triclinic C6H7BrO4 in P-1, #2 | r2SCAN+rVV10 shifted to the HSE06 gap | refractive index at 589 nm at 37° to the c axis 1.62 | principal refractive index at 589 nm (20° from a) 1.68 | RI at 589 nm (vibration direction 49° from b) 1.69
CaBi6O4(PO4)4 in P-1 | r2SCAN shifted to the HSE06 gap | RI at 589 nm (vibration direction 31° from b) 2.03 | principal refractive index at 589 nm (53° from a) 2.08 | n (λ = 589 nm, E nearly ⊥ ab) 2.08
rhombohedral CaBaAsI in R3m, #160 | r2SCAN+rVV10 shifted to the HSE06 gap | n_⊥c (λ = 589 nm) 2.83 | n_c(589 nm) 2.73
tetragonal LiThF5 (lithium thorium fluoride) in I4_1/a, #88 | r2SCAN shifted to the HSE06 gap | n_⊥c (λ = 589 nm) 1.52 | n_c(589 nm) 1.51
monoclinic C12H13CdNO6S2 in P2_1, #4 | r2SCAN+rVV10 shifted to the HSE06 gap | refractive index at 589 nm at 8° to the c axis 1.67 | refractive index n_b at 589 nm 1.76 | refractive index nearly perpendicular to (100) at a wavelength of 589 nm 1.82
triclinic FePaV2O6 (iron protactinium vanadium oxide) in P1, #1 | r2SCAN+U shifted to the HSE06 gap | principal refractive index at 589 nm (38° from a) 2.22 | RI at 589 nm (vibration direction 4° from b) 2.53 | refractive index at 589 nm at 54° to the c axis 2.67
monoclinic NiNa4SeO6 in C2, #5 | r2SCAN+U shifted to the HSE06 gap | n(589 nm, E ⊥ ab) 1.79 | RI (λ = 589 nm, close to the ac-plane normal) 1.85 | principal refractive index at 589 nm (6° from a) 1.86
Tl2Hg3S4 in C2/c | r2SCAN+rVV10 shifted to the HSE06 gap | principal refractive index at 589 nm (16° from a) 3.13 | refractive index at 589 nm at 41° to the c axis 3.25 | refractive index n_b at 589 nm 3.38
Ba4YNp3O12 in C2/m | r2SCAN shifted to the HSE06 gap | principal refractive index at 589 nm (10° from a) 2.07 | refractive index at 589 nm at 46° to the c axis 2.11 | RI at 589 nm (vibration direction 42° from b) 2.23
triclinic C15H13ClN4O in P-1, #2 | r2SCAN+rVV10 shifted to the HSE06 gap | principal refractive index at 589 nm (44° from a) 1.52 | RI at 589 nm (vibration direction 34° from b) 1.90 | refractive index at 589 nm at 33° to the c axis 2.05
hexagonal BiCuO2 (bismuth copper oxide) in P6_3/mmc, #194 | r2SCAN shifted to the HSE06 gap + SOC | n_⊥c (λ = 589 nm) 2.77 | n_c(589 nm) 2.52
K2IrTe3O12 in C2/m | r2SCAN shifted to the HSE06 gap | n (λ = 589 nm, E nearly ⊥ ab) 2.01 | refractive index n_b at 589 nm 2.22 | principal refractive index at 589 nm (9° from a) 2.41
monoclinic TlHgInF2 (thallium mercury indium fluoride) in P2_1/m, #11 | r2SCAN+rVV10 shifted to the HSE06 gap | refractive index nearly perpendicular to (100) at a wavelength of 589 nm 2.90 | refractive index n_b at 589 nm 4.02 | refractive index at 589 nm at 6° to the c axis 4.17
alpha-VNaO3 in C2/c, #15 | r2SCAN shifted to the HSE06 gap | refractive index at 589 nm at 9° to the c axis 1.85 | refractive index n_b at 589 nm 1.96 | refractive index nearly perpendicular to (100) at a wavelength of 589 nm 1.98 [experiment: VNaO3 (β, metamunirite, Pnma): refractive index 1.78 (at 589 nm, least principal value)]
trigonal MgZrCl6 (magnesium zirconium chloride) in P-31c, #163 | r2SCAN+rVV10 shifted to the HSE06 gap | n_⊥c (λ = 589 nm) 1.90 | n_c(589 nm) 1.87
3R-RhCuO2 | r2SCAN shifted to the HSE06 gap | n_⊥c (λ = 589 nm) 3.02 | n_c(589 nm) 2.87
orthorhombic DySeO3Cl in Pnma, #62 | r2SCAN shifted to the HSE06 gap | real part of the refractive index for E ∥ a at 589 nm 1.77 | refractive index n_b at 589 nm 1.81 | n_c(589 nm) 1.87
monoclinic GaTlSe2 in C2/c, #15 | r2SCAN+rVV10 shifted to the HSE06 gap | refractive index n_b at 589 nm 2.99 | principal refractive index at 589 nm (5° from a) 2.99 | n (λ = 589 nm, E nearly ⊥ ab) 3.23 [experiment: refractive index 2.91 (at 700 nm, in the basal plane, 300 K, reflection and transmission)]
TlSbTeSe in R3m | r2SCAN+rVV10 shifted to the HSE06 gap | n_⊥c (λ = 589 nm) 6.53 | n_c(589 nm) 6.61
monoclinic C7H8N2O in P2_1, #4 | r2SCAN+rVV10 shifted to the HSE06 gap | refractive index n_b at 589 nm 1.74 | principal refractive index at 589 nm (17° from a) 1.76 | refractive index at 589 nm at 23° to the c axis 1.89
HgV2Cl4 in C2/m | r2SCAN+U+rVV10 shifted to the HSE06 gap | refractive index nearly perpendicular to (100) at a wavelength of 589 nm 1.88 | refractive index at 589 nm at 7° to the c axis 1.90 | refractive index n_b at 589 nm 2.09
monoclinic BaCa2SnBr8 (barium calcium tin bromide) in P2/m, #10 | r2SCAN+rVV10 shifted to the HSE06 gap | n (λ = 589 nm, E nearly ⊥ ab) 1.96 | principal refractive index at 589 nm (8° from a) 1.97 | refractive index n_b at 589 nm 1.98
tetragonal Ru-Pt compound Ru7Pt in P4/mmm, #123 | r²SCAN (remark: doubtful) | index of refraction at 589 nm 3.564
hexagonal Sr3CoC3N3 in P6_3/m, #176 | r2SCAN shifted to the HSE06 gap | n_⊥c (λ = 589 nm) 3.40 | n_c(589 nm) 2.44
rhombohedral AlCrV2O6 (aluminum chromium vanadium oxide) in R3, #146 | r2SCAN+U shifted to the HSE06 gap | n_⊥c (λ = 589 nm) 2.29 | n_c(589 nm) 2.25
rhombohedral HfNb6Cl18 (hafnium niobium chloride) in R-3, #148 | r2SCAN+rVV10 shifted to the HSE06 gap | n_⊥c (λ = 589 nm) 2.03 | n_c(589 nm) 2.06
monoclinic TcTl2Br2F4 in C2/m, #12 | r2SCAN+rVV10 shifted to the HSE06 gap | refractive index at 589 nm at 26° to the c axis 2.00 | refractive index n_b at 589 nm 2.08 | principal refractive index at 589 nm (23° from a) 2.35
monoclinic CaP7 (calcium phosphide) in P2_1/c, #14 | r2SCAN shifted to the HSE06 gap | refractive index at 589 nm at 20° to the c axis 3.50 | refractive index n_b at 589 nm 3.92 | principal refractive index at 589 nm (53° from a) 4.30
orthorhombic RbBa2US5 (rubidium barium uranium sulfide) in Immm, #71 | r2SCAN+rVV10 shifted to the HSE06 gap | real part of the refractive index for E ∥ a at 589 nm 2.39 | refractive index n_b at 589 nm 2.34 | n_c(589 nm) 2.45
rhombohedral Ba3Te2O9 in R-3c, #167 | r2SCAN shifted to the HSE06 gap | n_⊥c (λ = 589 nm) 1.92 | n_c(589 nm) 1.90
monoclinic Tl2SrCeS4 (thallium strontium cerium sulfide) in P2/m, #10 | r2SCAN+rVV10 shifted to the HSE06 gap | principal refractive index at 589 nm (33° from a) 2.78 | refractive index n_b at 589 nm 2.98 | refractive index at 589 nm at 15° to the c axis 3.17
C17H16N2O4 in P-1 | r2SCAN+rVV10 shifted to the HSE06 gap | RI at 589 nm (vibration direction 39° from b) 1.56 | principal refractive index at 589 nm (4° from a) 1.81 | refractive index at 589 nm at 33° to the c axis 1.95